Computed values

rhombohedral Ta₇Pt₆ [R-3m, rhombohedral], -0.5% uniaxial strain along [11-20]; r²SCAN; volume: 16.7 Å³ per atom
trigonal BaMgPH [P3m1, trigonal]; r²SCAN; volume: 21.3 Å³ per atom
orthorhombic ZrVCo [Imma, orthorhombic]; r²SCAN; volume: 14.9 Å³ per atom
cubic ScIrSn [F-43m, cubic]; r2SCAN+rVV10; volume: 21.0 Å³ per atom
NaMgN [P4/nmm]; r²SCAN; volume: 13.5 Å³ per atom
monoclinic MgZn₂Se₂Te [Cm, monoclinic]; r²SCAN; volume: 25.9 Å³ per atom
monoclinic Ni₅Rh₄Cu [C2/m, monoclinic]; r²SCAN; volume: 12.2 Å³ per atom
cubic Ba₄TiAs₄ [P-43n, cubic]; r2SCAN+rVV10; volume: 33.8 Å³ per atom [experimental value: volume = 33.94 Å³/atom (diffraction)]
tetragonal Nb₃Mo₂Pd [P4/mmm, tetragonal]; r²SCAN; volume: 16.7 Å³ per atom
orthorhombic BaZnOS [Cmcm, orthorhombic]; r²SCAN; volume: 19.5 Å³ per atom [experimental value: volume = 19.47 Å³/atom (240 K, diffraction)]
hexagonal SrCaNI [P-6m2, hexagonal], P3m1 order with 0% unlike pairs; r²SCAN; volume: 24.9 Å³ per atom
wurtzite InP, -1.6% biaxial strain in the (11-20) plane; PBEsol; volume: 24.8 Å³ per atom [experimental value: unstrained InP (F-43m): volume = 25.03 Å³/atom (diffraction)]
orthorhombic Ca₄SeTe₃ [Cmmm, orthorhombic], -3% uniaxial strain along [010]; PBEsol; volume: 29.0 Å³ per atom
tetragonal NiFeN [P4/mmm, tetragonal]; r²SCAN; volume: 9.7 Å³ per atom
MgAgP [P4/nmm]; HSE12; volume: 17.7 Å³ per atom
orthorhombic SiSSe [Cmmm, orthorhombic], at 4 GPa; PET-MAD-S 1.6+D3(BJ) (machine-learned potential); volume: 21.2 Å³ per atom